Computed values

With DFT-r2SCAN, we obtain for SrPd4BiAs2 [P4/mmm] a formation energy per atom of -0.6 eV/atom. With DFT-r2SCAN, we obtain for a random substitutional alloy of Mo0.5Nb0.5 [Im-3m] a formation energy per atom of -0.1 eV/atom. With r2SCAN+rVV10, we obtain for Rh3Au2Bi8 [Cmmm] a formation energy per atom of 0.0 eV/atom. Calculations on CaCrAmO4 [P-1] with r2SCAN+U yield a formation energy per atom of -3.0 eV/atom. Calculations on Sc5Ta4S [I4/mmm] with r2SCAN+SOC (remark: doubtful: it includes the strain energy of another functional's geometry) yield a formation energy per atom of -0.3 eV/atom. With r2SCAN+rVV10, we obtain for ScNb4Te8 [P63/mmc] a formation energy per atom of -0.7 eV/atom. Calculations on Sr6Zn2Bi [Immm] with DFT-r2SCAN yield a formation energy per atom of -0.4 eV/atom. Calculations on a random substitutional alloy of Zr5Ge1.5Ga1.5 [P6_3/mcm] with DFT-r2SCAN yield a formation energy per atom of -0.7 eV/atom. With BEEF-vdW, with its ensemble's spread, we obtain for CaC2-type CeC2 a formation energy per atom of -0.2 eV/atom. Experiment gives it a formation enthalpy of -76.21 kJ/mol (298 K, direct synthesis calorimetry). With WC, we obtain for Ga3Al3P5As [P3m1] (remark: doubtful: it includes the strain energy of another functional's geometry) a formation energy per atom of -0.5 eV/atom. Calculations on MnNi2Ga3 [P4/mmm] with DFT-r2SCAN yield a formation energy per atom of -0.3 eV/atom. Calculations on Mn2Rh2S5 [Cmcm] with r2SCAN+rVV10 yield a formation energy per atom of -0.7 eV/atom. Calculations on SrLaAgAl [F-43m] with vdW-DF-cx yield a formation energy per atom of -0.2 eV/atom. Calculations on VFeCo6 [P-6m2] with DFT-r2SCAN (remark: doubtful) yield a formation energy per atom of 0.0 eV/atom. With DFT-r2SCAN, we obtain for HfZr2Ni4Bi4 [I-42m] a formation energy per atom of -0.4 eV/atom. Calculations on SmNiSi2 [Cmcm] with DFT-r2SCAN yield a formation energy per atom of -0.9 eV/atom.